Crystal, Space group, Case, Functional, Theoretical band gap [eV], lab value
chalcopyrite MgSiAs2, -, -, hybrid DFT (HSE06), 1.81, band gap 1.83 eV
Ba3WO6, P21/c, -, hybrid DFT (HSE06), 4.30, -
zinc-blende InP, -, +1.2% uniaxial strain along [111], HSE03, 1.21, unstrained InP (F-43m): band gap 1.34 eV (298 K)
tetragonal YbCu2O2, I4_1/amd, -, DFT (r2SCAN), 0.00, -
hexagonal Ti2Fe2AlC3, P6_3/mmc, -, DFT (r2SCAN), 0.00, -
hexagonal SrAgAs, P6_3/mmc, start: HSE06, GW (G0W0@HSE06), 0.38, -
half-Heusler LiZnSb, -, -, hybrid DFT (HSE06), 1.38, -
cubic MgAl, Fd-3m, on the lattice of LiAl, DFT (PBE), 0.00, "unstrained MgAl (phase not stated): band gap 0 eV (metallic, no gap)"
orthorhombic Cs2Pd3Se4, Fmmm, -, hybrid DFT (HSE06), 1.81, -
cubic ordered Hf0.75Ti0.25O2, P-43m, -, r2SCANh, 4.89, -
rhombohedral CrRu3Si3Te, R3, -, hybrid DFT (HSE06), 0.00, -
trigonal HfC, P3m1, -, PW91, 0.00, -